Compound & Symmetry & System & lab value & Theory & Result \\
\hline
BaTi$_2$O$_5$ & C2 & at 300 K & thermal conductivity 0.0302 W/(cm K) (328.3 K) & r2SCAN & lattice thermal conductivity 2.8 W/(m K); isotopically pure lattice thermal conductivity 2.8 W/(m K); lattice thermal conductivity in 100 nm grains 2.2 W/(m K); lattice thermal diffusivity 1.1 mm²/s; isochoric heat capacity 2.50 MJ/(m³ K); heat capacity weighted anharmonic linewidth percent of frequency 3.6 \\
LiBaP & P6$_3$/mmc & at 300 K & - & r2SCAN+rVV10 & lattice thermal conductivity 3.5 W/(m K); isotopically pure lattice thermal conductivity 3.5 W/(m K); lattice thermal conductivity in 100 nm grains 2.1 W/(m K); lattice thermal diffusivity 2.3 mm²/s; isochoric heat capacity 1.49 MJ/(m³ K); heat capacity weighted anharmonic linewidth percent of frequency 2.6 \\
Sr2ZnSi2O7 & P-421m & at 300 K & - & r2SCAN & lattice thermal conductivity 2.4 W/(m K); isotopically pure lattice thermal conductivity 2.4 W/(m K); lattice thermal conductivity in 100 nm grains 1.7 W/(m K); lattice thermal diffusivity 1.1 mm²/s; isochoric heat capacity 2.14 MJ/(m³ K); heat capacity weighted anharmonic linewidth percent of frequency 3.3 \\
Ba2SeS & R-3m & at 600 K & - & r2SCAN+rVV10 & lattice thermal conductivity (a) 2.4 W/(m K); lattice thermal conductivity (b) 2.4 W/(m K); lattice thermal conductivity (c) 2.6 W/(m K) \\
Ba3FeUS6 & R-3c & at 600 K & - & r2SCAN+rVV10 & lattice thermal conductivity 0.86 W/(m K); isotopically pure lattice thermal conductivity 0.86 W/(m K); lattice thermal conductivity in 100 nm grains 0.72 W/(m K); lattice thermal diffusivity 0.54 mm²/s; isochoric heat capacity 1.60 MJ/(m³ K); heat capacity weighted anharmonic linewidth percent of frequency 7.6 \\
Ba$_2$MgIrO$_6$ & Fm$\bar{3}$m & at 600 K & - & r2SCAN & lattice thermal conductivity 3.9 W/(m K); isotopically pure lattice thermal conductivity 3.9 W/(m K); lattice thermal conductivity in 100 nm grains 3.0 W/(m K); lattice thermal diffusivity 1.3 mm²/s; isochoric heat capacity 2.95 MJ/(m³ K); heat capacity weighted anharmonic linewidth percent of frequency 3.8 \\
weberite-type Ba$_2$U$_2$O$_7$ & - & at 300 K & - & r2SCAN+U & lattice thermal conductivity (a) 1.6 W/(m K); lattice thermal conductivity (b) 1.7 W/(m K); lattice thermal conductivity (c) 1.6 W/(m K) \\
AlB6BiO18Sr6 & R-3 & at a temperature of 600 K & - & r2SCAN & lattice thermal conductivity (a) 1.0 W/(m K); lattice thermal conductivity (b) 1.0 W/(m K); lattice thermal conductivity (c) 1.2 W/(m K) \\
VS3 & P21/m & at 600 K & - & r2SCAN+rVV10 & lattice thermal conductivity (a) 4.2 W/(m K); lattice thermal conductivity (b) 6.1 W/(m K); lattice thermal conductivity (c) 0.74 W/(m K) \\
paramontroseite VO$_2$ & - & at 300 K & VO2 (P21/c): thermal conductivity 3.5 W/(m K) (polycrystal, 99% dense, 295 K, laser flash) & r2SCAN+U & lattice thermal conductivity (a) 11 W/(m K); lattice thermal conductivity (b) 18 W/(m K); lattice thermal conductivity (c) 7.7 W/(m K) \\
ilmenite NaSbO3 & R-3 & at 300 K & - & r2SCAN & lattice thermal conductivity (a) 12 W/(m K); lattice thermal conductivity (b) 12 W/(m K); lattice thermal conductivity (c) 3.1 W/(m K) \\
Al$_4$SnO$_7$ & Pmn2$_1$ & at 600 K & - & r2SCAN & lattice thermal conductivity (a) 3.6 W/(m K); lattice thermal conductivity (b) 4.3 W/(m K); lattice thermal conductivity (c) 4.3 W/(m K) \\